Calculated properties

| Crystal | Symmetry | Case | measured | Method | Result |
|---|---|---|---|---|---|
| Ti2Co | Fd-3m | u: 6.6, double counting: fixed, bands: pbesol, kelvin: 600 | Ti2Co (Fd-3m): band gap = 0 eV (a metal, no gap), Sommerfeld coefficient = 5.85 mJ/(mol K²) (by heat capacity, on a single crystal) | PBEsol+DMFT at 600 K with U = 6.6 eV and a fixed double counting, paramagnetic | paramagnetic DMFT band gap 0.0 eV; DMFT mass enhancement 1.35; γ_DMFT per f.u. 13.6 mJ/(mol K²); maximum single-axis long-lived local moment of the paramagnetic phase from DMFT 0.25 Bohr magnetons; largest unscreened (instantaneous) local moment along one axis within DMFT 1.68 Bohr magnetons |
| 312 MAX phase C2GeTi3 | - | - | band gap = 0 eV (MAX phase, a metal, no gap), Sommerfeld coefficient = 6.42 mJ/(mol K²) (MAX phase, low-temperature heat capacity) | PBEsol+DMFT at 600 K with a fixed double counting, paramagnetic | paramagnetic DMFT band gap 0.0 eV; DMFT mass enhancement 1.11; γ_DMFT per f.u. 5.6 mJ/(mol K²); largest unscreened (instantaneous) local moment along one axis within DMFT 1.55 Bohr magnetons; maximum single-axis long-lived local moment of the paramagnetic phase from DMFT 0.05 Bohr magnetons |
| C15 NbCo2 | Fd-3m | double counting: fixed, bands: r2scan, kelvin: 600 | NbCo2 (MgCu2 type, Fd-3m): band gap = 0 eV (a metal, no gap), Sommerfeld coefficient = 18.9 mJ/(mol K²) | r²SCAN+DMFT at 600 K with a fixed double counting, paramagnetic | paramagnetic DMFT band gap 0.0 eV; DMFT mass enhancement 1.30; γ_DMFT per f.u. 12.6 mJ/(mol K²); maximum single-axis long-lived local moment of the paramagnetic phase from DMFT 0.20 Bohr magnetons; largest unscreened (instantaneous) local moment along one axis within DMFT 1.74 Bohr magnetons |
| B27-titanium monoboride | - | - | band gap = 0 eV (a metal, no gap), Sommerfeld coefficient = 2.96 mJ/(mol K²) | PBEsol+DMFT at 600 K with a fixed double counting, paramagnetic | paramagnetic DMFT band gap 0.0 eV; DMFT mass enhancement 1.18; γ_DMFT per f.u. 2.7 mJ/(mol K²); largest unscreened (instantaneous) local moment along one axis within DMFT 1.58 Bohr magnetons; maximum single-axis long-lived local moment of the paramagnetic phase from DMFT 0.11 Bohr magnetons |
| δ-TiH2 | Fm-3m | - | band gap = 0 eV (metallic, no gap); TiH2 (phase not stated): Sommerfeld coefficient = 4.5 mJ/(mol K²) | PBEsol+DMFT at 600 K with a fixed double counting, paramagnetic | paramagnetic DMFT band gap 0.0 eV; DMFT mass enhancement 1.21; γ_DMFT per f.u. 6.3 mJ/(mol K²); largest unscreened (instantaneous) local moment along one axis within DMFT 1.65 Bohr magnetons; maximum single-axis long-lived local moment of the paramagnetic phase from DMFT 0.17 Bohr magnetons |
| gamma-molybdenum monocarbide | - | - | MoC (phase not stated): band gap = 0 eV (a metal, no gap), Sommerfeld coefficient = 4.4 mJ/(mol K²) (nearly stoichiometric, composition closest to 1:1) | PBEsol+DMFT at 600 K with a fixed double counting, paramagnetic | paramagnetic DMFT band gap 0.0 eV; DMFT mass enhancement 1.07; γ_DMFT per f.u. 1.0 mJ/(mol K²); largest unscreened (instantaneous) local moment along one axis within DMFT 1.71 Bohr magnetons; maximum single-axis long-lived local moment of the paramagnetic phase from DMFT 0.07 Bohr magnetons |
| CsCl-type CoSc | - | double counting: fixed, bands: pbesol, kelvin: 600 | CoSc (CsCl type, Pm-3m): band gap = 0 eV (a metal, no gap), Sommerfeld coefficient = 2.96 mJ/(mol K²) | PBEsol+DMFT at 600 K with a fixed double counting, paramagnetic | paramagnetic DMFT band gap 0.0 eV; DMFT mass enhancement 1.41; γ_DMFT per f.u. 3.1 mJ/(mol K²); maximum single-axis long-lived local moment of the paramagnetic phase from DMFT 0.19 Bohr magnetons; largest unscreened (instantaneous) local moment along one axis within DMFT 1.41 Bohr magnetons |
| C4FeSc3 | Immm | double counting: fixed, bands: pbesol, kelvin: 600 | C4FeSc3 (Immm): band gap = 0 eV (a metal, no gap), Sommerfeld coefficient = 16.96 mJ/(mol K²) (from linear C/T vs T^2 fit between 7 and 14 K, specific heat) | PBEsol+DMFT at 600 K with a fixed double counting, paramagnetic | paramagnetic DMFT band gap 0.0 eV; DMFT mass enhancement 1.44; γ_DMFT per f.u. 10.9 mJ/(mol K²); maximum single-axis long-lived local moment of the paramagnetic phase from DMFT 0.50 Bohr magnetons; largest unscreened (instantaneous) local moment along one axis within DMFT 1.80 Bohr magnetons |
| CoGeY | P-62m | - | CoGeY (Pnma): band gap = 0 eV (a metal, no gap), Sommerfeld coefficient = 6.6 mJ/(mol K²) (below 10 K, from the specific heat, on a single crystal) | PBEsol+DMFT at 600 K with a fixed double counting, paramagnetic | paramagnetic DMFT band gap 0.0 eV; DMFT mass enhancement 2.10; γ_DMFT per f.u. 9.7 mJ/(mol K²); largest unscreened (instantaneous) local moment along one axis within DMFT 1.59 Bohr magnetons; maximum single-axis long-lived local moment of the paramagnetic phase from DMFT 0.70 Bohr magnetons |
| CCoY | Cmcm | - | CCoY (P42/mmc): band gap = 0 eV (a metal, no gap), Sommerfeld coefficient = 14.01 mJ/(mol K²) | PBEsol+DMFT at 600 K with a fixed double counting, paramagnetic | paramagnetic DMFT band gap 0.0 eV; DMFT mass enhancement 1.57; γ_DMFT per f.u. 14.1 mJ/(mol K²); largest unscreened (instantaneous) local moment along one axis within DMFT 1.52 Bohr magnetons; maximum single-axis long-lived local moment of the paramagnetic phase from DMFT 0.44 Bohr magnetons |
| filled skutterudite Fe4LaSb12 | - | - | band gap = 0 eV (a metal, no gap), Sommerfeld coefficient = 122.1 mJ/(mol K²) (at low temperatures, by thermal-relaxation calorimetry, on a polycrystal) | r²SCAN+DMFT at 600 K with a fixed double counting, paramagnetic | paramagnetic DMFT band gap 0.0 eV; DMFT mass enhancement 1.46; γ_DMFT per f.u. 43.0 mJ/(mol K²); instantaneous local moment (DFT+DMFT) 1.651 Bohr magnetons; DMFT persistent local moment 0.35 Bohr magnetons |
| V2AlC MAX phase | P63/mmc | - | band gap = 0 eV (MAX phase, a metal, no gap), Sommerfeld coefficient = 9.08 mJ/(mol K²) (MAX phase, low-temperature heat capacity) | r²SCAN+DMFT at 600 K with a fixed double counting, paramagnetic | paramagnetic DMFT band gap 0.0 eV; DMFT mass enhancement 1.20; γ_DMFT per f.u. 7.0 mJ/(mol K²); largest unscreened (instantaneous) local moment along one axis within DMFT 1.77 Bohr magnetons; maximum single-axis long-lived local moment of the paramagnetic phase from DMFT 0.10 Bohr magnetons |